DFT results

[BLYP] rhombohedral SrB2PbSe6 (R-3): mean atomic volume = 31.5 A^3/atom
[r²SCAN] D022-Ga3Ti: mean atomic volume = 15.4 A^3/atom [measured: volume 15.75 Å³/atom (diffraction)]
[r²SCAN] WC-type ZrTe: mean atomic volume = 24.3 A^3/atom [measured: volume 23.68 Å³/atom (diffraction)]
[r2SCAN+U] rhombohedral NiTi3V2P6O24 (R3): mean atomic volume = 12.1 A^3/atom